Measurements on YbNiSn (Pnma, 12 atoms per cell, diffraction) yield a unit cell volume of 235 Å³. By experiment, one obtains for PbCO3 (Pnma, Z = 4, diffraction) a unit cell volume of 269 Å³. Measurements on CaO (Fm-3m, 8 atoms per cell, 298 K, diffraction) yield a unit cell volume of 112 Å³. Measurements on N4H16CuC4O8Cl2 (P-1, 35 atoms per cell, 293 K, diffraction) yield a unit cell volume of 332 Å³. By experiment, one obtains for Mo (bcc, Im-3m, 2 atoms per cell, 298 K) a unit cell volume of 31 Å³. By experiment, one obtains for CsUGaP2O10 (P-1, Z = 2, 193 K, diffraction) a unit cell volume of 510 Å³. Measurements on TiBr3 (DO5, R-3, hexagonal axes, Z = 6) yield a unit cell volume of 674 Å³. By experiment, one obtains for La3InN (Pm-3m, Z = 1, powder X-ray diffraction) a unit cell volume of 135 Å³.